Measured properties

Fe2NiGa (F-43m, 16 atoms per cell, polycrystal, 298 K, X-ray diffraction) by measurement -> conventional cell volume 194.7 Å³
CrB (Cmcm, 8 atoms per cell, diffraction) by measurement -> conventional cell volume 67.97 Å³
CuInTe2 (tetragonal, I-42d, 16 atoms per cell) by measurement -> conventional cell volume 471.9 Å³
CsCl (Pm-3m, 2 atoms per cell) by measurement -> conventional cell volume 69.93 Å³